formula	space group	system	functional	remark	result	experiment
PtCu3	P4/nmm	+2.4% biaxial strain in the (001) plane	r²SCAN	-	unit-cell parameter a 2.789 Å; mass density 12.80 g/cc; mean nearest-neighbour distance 2.504 Å; minimum first-shell distance around Pt 2.611 Å; d_max from Pt to its first coordination shell 2.824 Å; lattice strain perpendicular to the (001) planes -4.635 %	-
MnTiCl₆	R3̄	-	HSE	-	unit-cell parameter a 6.207 Å; lattice parameter c 16.72 Å; mass density 2.817 g/cc; mean nearest-neighbour distance 2.365 Å; minimum first-shell distance around Ti 2.340 Å; d_max from Ti to its first coordination shell 2.340 Å	-
In2Ga2PAs3	Cmm2	Ge substituting for In, 1 in 8	r²SCAN	-	unit-cell parameter a 8.203 Å; cell parameter along the b axis 8.227 Å; lattice parameter c 5.864 Å; mean distance between the dopant and its 4 nearest neighbours 2.495 Å; ΔV/V (per-atom volumes) -0.410 %	-
spinel ZnCr₂S₄	Fd3̄m	-	PBE+D3	D3 may have made this false	unit-cell parameter a 9.965 Å	a = 9.988 Å (spinel)
ordered Ge₀.₁₂₅Si₀.₈₇₅	Cm	ε_biax = -2.4% in the (001) plane	HSE	-	unit-cell parameter a 12.51 Å; cell parameter along the b axis 3.774 Å; lattice parameter c 6.777 Å; mass density 2.830 g/cc; mean nearest-neighbour distance 2.326 Å; minimum first-shell distance around Si 2.317 Å	-
L12 TaRh3	Pm-3m	-	SCAN	-	unit-cell parameter a 3.845 Å	a = 3.86 Å
InGa₄As₂Sb₃	Imm2	ε_biax = +1% in the (001) plane	r²SCAN	-	unit-cell parameter a 4.304 Å; cell parameter along the b axis 21.57 Å; lattice parameter c 5.982 Å; mass density 5.435 g/cc; mean nearest-neighbour distance 2.554 Å; minimum first-shell distance around As 2.466 Å	-
IrAgCu₂	P4/mmm	pressure: 5 GPa	r²SCAN	-	unit-cell parameter a 2.707 Å; lattice parameter c 7.251 Å; mass density 13.35 g/cc; mean nearest-neighbour distance 2.612 Å; minimum first-shell distance around Cu 2.586 Å; d_max from Cu to its first coordination shell 2.707 Å	-
CdHgZn₂Te₄	Pm	-	r²SCAN	-	unit-cell parameter a 7.395 Å; cell parameter along the b axis 4.463 Å; lattice parameter c 7.725 Å	-
Zr₆NiGa₂	P6̄2m	-	r²SCAN	-	unit-cell parameter a 7.811 Å; lattice parameter c 3.395 Å; mass density 6.902 g/cc; mean nearest-neighbour distance 2.778 Å	-
Sc₃Se₂S₂	C2/m	ε_biax = +2% in the (001) plane	r²SCAN	-	unit-cell parameter a 12.59 Å; cell parameter along the b axis 3.797 Å; lattice parameter c 6.511 Å; mass density 3.859 g/cc; mean nearest-neighbour distance 2.641 Å; minimum first-shell distance around S 2.622 Å	-
UPt₄B	P6/mmm	ε_biax = +1% in the (112̄0) plane	GGA-PBEsol	-	unit-cell parameter a 5.379 Å; lattice parameter c 7.733 Å; mass density 17.81 g/cc; mean nearest-neighbour distance 2.440 Å; minimum first-shell distance around Pt 2.197 Å; d_max from Pt to its first coordination shell 3.126 Å	-
Bi₂OSe₂	Cmc2₁	-	r²SCAN	-	unit-cell parameter a 4.018 Å; cell parameter along the b axis 15.82 Å; lattice parameter c 7.905 Å; mass density 7.823 g/cc; mean nearest-neighbour distance 2.479 Å; mean nearest-neighbour (NN) separation for bismuth 2.260 Å	-
Pb₂Nb₂O₃(SeO₃)₄	C2/c	-	B3LYP	-	unit-cell parameter a 26.979 Å; cell parameter along the b axis 7.235 Å; lattice parameter c 7.857 Å; crystallographic angle β 94.45 degrees	-
Ti₆GeSi₂	P31m	hafnium replacing titanium (Hf_{Ti}) (11-fold site), substituted fraction x = 1/18	r²SCAN	-	unit-cell parameter a 6.912 Å; lattice parameter c 3.483 Å; mean distance between the dopant and its 11 nearest neighbours 2.894 Å; ΔV/V (per-atom volumes) 1.078 %	-
GaP	-	-	PBE+D3	-	unit-cell parameter a 5.446 Å	a = 5.45 Å (zincblende, table headed low temperature)
Y₆FeSb₂	P6̄2m	-	GGA-PBEsol	-	unit-cell parameter a 8.118 Å; lattice parameter c 4.086 Å	a = 8.158, c = 4.193 Å (diffraction)
AgCd₂InSe₄	I4̄2m	-	r²SCAN	-	unit-cell parameter a 6.148 Å; lattice parameter c 12.05 Å; mass density 5.566 g/cc; mean nearest-neighbour distance 2.625 Å	-
GaSb	-	-	rev-vdW-DF2	-	unit-cell parameter a 6.178 Å	a = 6.12 Å (zincblende, 293 K)
alpha-TiPd	-	-	r²SCAN	-	unit-cell parameter a 4.503 Å; lattice parameter c 4.862 Å	a = 4.56 Å (powder, X-ray diffraction, on the paper's own axes)
HgZn₂SSe₂	I4̄m2	-	HSE	-	unit-cell parameter a 4.057 Å; lattice parameter c 17.46 Å; mass density 6.025 g/cc; mean nearest-neighbour distance 2.459 Å; shortest interatomic distance 2.393 Å	-
MgCdSSe	Pm	-	r²SCAN	-	unit-cell parameter a 5.891 Å; cell parameter along the b axis 4.175 Å; lattice parameter c 8.352 Å	-
PdAl₂	Pnma	germanium replacing aluminum (Ge_{Al}) (10-fold site), substituted fraction x = 1/16	r²SCAN	-	unit-cell parameter a 5.576 Å; cell parameter along the b axis 4.055 Å; lattice parameter c 8.094 Å; mean distance between the dopant and its 10 nearest neighbours 2.746 Å; ΔV/V (per-atom volumes) 2.212 %	-
InGa3Te3S	P3m1	at 2 GPa	r²SCAN+D3(BJ)	-	unit-cell parameter a 3.974 Å; lattice parameter c 16.20 Å; mass density 5.540 g/cc; mean nearest-neighbour distance 2.543 Å; minimum first-shell distance around In 2.539 Å; d_max from In to its first coordination shell 2.587 Å	-